formula	space group	system	theory	remark	result
InP	-	Ag migration by the interstitial mechanism, zinc-blende, charge +1	DFT-HSE06	-	migration energy for three-dimensional diffusion 0.48 eV
Sr₅O₃	P3̄	-	DFT-r2SCAN	the magnetic order is undecided	magnetic moment per atom 0.0 μB/atom
C₄H₃N₃O₄	P2₁/c	-	r2SCAN+rVV10	-	N 2p PDOS per atom integrated over occupied states 3.1; mean energy of the filled nitrogen 2p states measured from the valence band edge -6.27 eV
CrMnAs2	Pnnm	-	DFT-r2SCAN	-	volume per atom 17 Å^3/atom
ZnTeF₆	R3̄	-	DFT-HSE06	-	clamped-ion dielectric permittivity ε(∞) 2.63; refractive index n 1.62; birefringence 0.018; below-gap reflectance 0.056; electronic polarizability αe 9.66 Å³ per formula unit
Pt₆SnBi	P4mm	pH: 7	a Pourbaix diagram (r2SCAN, with tabulated energies of ions and oxides)	-	Pourbaix decomposition energy at pH 7 and 1.23 V 1.54 eV per atom; mole fraction of constituent elements other than O and H leached or evolved as gas at 1.23 V, pH 7 0.00 %; Pilling–Bedworth ratio for the O-containing solids formed at pH 7 and 1.23 V 1.9
CBrN	Pmmn	-	DD-r2SCANH	-	computed Eg^dir 8.708 eV
amorphous Zr57Cu43	-	-	DFT-r2SCAN	a learned potential made the glass	mass density ρm 7.221 g/cc; average atomic coordination 12.133; mean nearest-neighbour bond distance 2.954 Å; energy of formation -0.029 eV per atom
Ba₂ZnS₃	Pnma	p-type conduction	r2SCAN with spin–orbit coupling	-	S at carrier concentration 1e+18 cm⁻³ and T = 300 K 543 uV/K; S at carrier concentration 1e+19 cm⁻³ and T = 300 K 348 uV/K; S at carrier concentration 1e+20 cm⁻³ and T = 300 K 178 uV/K
amorphous 54.8SnO₂·37.6ZnO·7.5In₂O₃	-	-	r2SCAN+rVV10	a learned potential made the glass	dens. 6.38 g/cc
Al₂VCl₈	C2/c	at 300 K	r2SCAN+U+rVV10	-	lattice component of thermal conductivity (κl) 0.83 W/m·K; lattice thermal conductivity without isotope scattering 0.84 W/m·K; κph with boundary scattering for 100 nm grains 0.73 W/m·K; lattice thermal diffusivity (D_lat) 0.56 mm²/s; CV 1.47 MJ/(m³ K); heat-capacity-weighted anharmonic linewidth (% of frequency) 2.8
CuHTe	P1̄	-	r2SCAN+rVV10	-	DOS at the Fermi level (SOC included) 0.22 per eV per atom
BaPd2As2	P4/mmm	-	r2SCAN+rVV10	-	modulus of elasticity in shear 32 GPa; Young's modulus of elasticity 81 GPa
AgMg₂InSe₄	I4̄2m	at 300 K	r2SCAN+rVV10	-	frequency below which phonons contribute 50% of κL 26 1/cm; frequency below which phonons contribute 90% of κL 88 1/cm
Ba₂P₂TeO₉	P1̄	-	DFT-r2SCAN	-	heat capacity per unit mass at constant volume and 298 K 0.406 kJ/(kg K)
RaMgPH	P3m1	-	PET-MAD-S 1.6 (machine-learned potential)	-	lowest optical phonon frequency at Γ (imaginary shown as negative) 102.5 1/cm
Ba₅Ga₅Sn	P6̄m2	+3.6% biaxial strain in the (0001) plane	r2SCAN+D3(BJ)	-	DOS near EF (about ±0.4 eV) 0.357 states/eV per atom; ⟨σ∥⟩ (tension positive) 0.872 GPa
C₄H₄MnN₈O₂	P2₁/c	-	r2SCAN+rVV10	-	absolute value of the nuclear quadrupole coupling constant of oxygen 15.8 MHz; max. NQR freq. (O) 4.51 MHz
HfSn₃S₃Se₅	P3m1	-	DFT (LDA)	-	volume per atom 23 Å^3/atom
ZnWO₃F₂	Cmcm	Al-on-Zn substitution	r2SCAN with HSE06 band edges	further charges may be stable	ZPL energy for hole capture by the 0 charge state 4.48 eV; Franck–Condon relaxation energy on hole trapping by the 0 charge state 0.83 eV; mean phonon energy Eph for capture of a hole by the 0 charge state 92 meV; classical barrier for nonradiative hole capture in charge state 0 4.04 eV; luminescence band maximum for radiative capture of a hole by the defect with charge 0 3.65 eV; emission linewidth at 300 K for hole capture by the 0 charge state 0.67 eV
Ca₄PdGe	C2/c	-	DFT-r2SCAN	-	Vzz(Pd) 10.5 ×10²¹ V/m²; Pd-site field-gradient asymmetry parameter 0.41; absolute value of the nuclear quadrupole coupling constant of palladium 167 MHz; max. NQR freq. (Pd) 48.5 MHz; Vzz(Ge) 6.00 ×10²¹ V/m²; Ge-site field-gradient asymmetry parameter 0.11
CrFe2Rh	I4/mmm	-	PBEsol+DMFT	-	largest long-lived d-shell local moment in the paramagnetic state 0.910 Bohr magnetons; largest instantaneous d-electron local moment 2.239 Bohr magnetons; quasiparticle mass enhancement 2.004
Sc₄AuCuAgCd	R3m	1 + 1 superlattice	AM05	doubtful: it includes the strain energy of another functional's geometry	ΔEf -0.4 eV per atom
Sr5Si2N6	C2/c	electrons	HSE06 with spin–orbit coupling	-	S at carrier concentration 1e+18 cm⁻³ and T = 300 K -382 uV/K; S at carrier concentration 1e+19 cm⁻³ and T = 300 K -194 uV/K; S at carrier concentration 1e+20 cm⁻³ and T = 300 K -57 uV/K